Computed values

At the optB88-vdW level, Pb4HgZnTe6 in P3m1 (remark: doubtful: it includes the strain energy of another functional's geometry) shows an energy of formation of -0.2 eV/atom.
At the r2SCAN+rVV10 level, a chemically disordered alloy of HfSe<sub>2.25</sub>S<sub>0.75</sub> in P2<sub>1</sub>/m, #11 shows an energy of formation of -1.2 eV/atom.
At the DFT (r2SCAN) level, CsGe<sub>8</sub>H in P2<sub>1</sub>/m, #11 shows an energy of formation of 0.0 eV/atom.
At the r2SCAN+rVV10 level, the titanium mercury nitride Ti<sub>4</sub>Hg<sub>2</sub>N in Fd-3m, #227 (no spin) shows an energy of formation of -0.6 eV/atom.
At the rMS-RPBEl level, the calcium lanthanum niobium oxide CaLa<sub>2</sub>Nb<sub>2</sub>O<sub>9</sub> in I4/mmm, #139 (remark: doubtful: it includes the strain energy of another functional's geometry) shows an energy of formation of -2.9 eV/atom.
According to r2SCAN+rVV10, PdGeS<sub>3</sub> in Cmc2<sub>1</sub>, #36 has an energy of formation of -0.4 eV/atom.
According to DFT (r2SCAN), Gd<sub>2</sub>O<sub>2</sub>(SO<sub>4</sub>) in C2/c, #15 has an energy of formation of -2.9 eV/atom.
According to DFT (r2SCAN), the gold cobalt oxide AuCoO<sub>2</sub> in P6<sub>3</sub>/mmc, #194 has an energy of formation of -0.9 eV/atom.
At the DFT (r2SCAN) level, BaCu2GeSe4 in P3121 shows an energy of formation of -0.8 eV/atom.
At the rev-vdW-DF2 level, Sn<sub>3</sub>HfS<sub>3</sub>Se<sub>5</sub> in P3m1, #156 shows an energy of formation of -0.7 eV/atom.
At the vdW-DF-cx level, modified-fluorite RuO<sub>2</sub> shows an energy of formation of -1.1 eV/atom. In the lab, RuO2 (P42/mnm) shows a formation enthalpy of -304.6 kJ/mol (298 K).
At the DFT-PBEsol level, ScAg intermetallic in Cmcm, #63 shows an energy of formation of -0.3 eV/atom. Experimentally, ScAg (Pm-3m) has a formation enthalpy of -52.5 kJ/mol.
At the revTPSS level, CsCl-type CsBr shows an energy of formation of -1.9 eV/atom. In the lab, it shows a formation enthalpy of -405.4 kJ/mol (cubic, 298 K).
At the DFT (r2SCAN) level, CaMg<sub>14</sub>Sn intermetallic in Amm2, #38 shows an energy of formation of 0.0 eV/atom.
At the DFT (r2SCAN) level, the gadolinium aluminum oxide Gd<sub>4</sub>Al<sub>4</sub>O<sub>11</sub> in Pm, #6 shows an energy of formation of -3.4 eV/atom.
At the hybrid DFT (HSE06) level, the zinc indium sulfide ZnIn<sub>2</sub>S<sub>4</sub> in P2/m, #10 shows an energy of formation of -0.8 eV/atom.
At the DFT (r2SCAN) level, the titanium niobium silicide Ti<sub>2</sub>NbSi<sub>2</sub> in P4/mbm, #127 shows an energy of formation of -0.8 eV/atom.
At the DFT (r2SCAN) level, Ge3SSeTe in No. 8 (remark: doubtful: it relaxed to a cell whose proportions differ from the given one's by over 8%) shows an energy of formation of -0.1 eV/atom.
According to optB88-vdW, cubic LaH<sub>2</sub> has an energy of formation of -0.7 eV/atom. Experimentally, it has a formation enthalpy of -48.3 kcal/mol (298 K).
According to DFT (r2SCAN), Zr<sub>6</sub>ON<sub>5</sub> in C2/m, #12 has an energy of formation of -2.1 eV/atom.
At the SG4 level, Cs<sub>3</sub>Na<sub>3</sub>Bi<sub>2</sub> intermetallic in P3m1, #156 shows an energy of formation of -0.3 eV/atom.
According to r2SCAN+rVV10, the palladium zirconium chloride PdZr<sub>6</sub>Cl<sub>15</sub> in Im-3m, #229 has an energy of formation of -2.0 eV/atom.
At the DFT-PBEsol level, Sr<sub>4</sub>SbNBr<sub>2</sub> in P2<sub>1</sub>/m, #11 shows an energy of formation of -1.4 eV/atom.
At the DFT (r2SCAN) level, MgTi4N5 in C2/m shows an energy of formation of -1.8 eV/atom.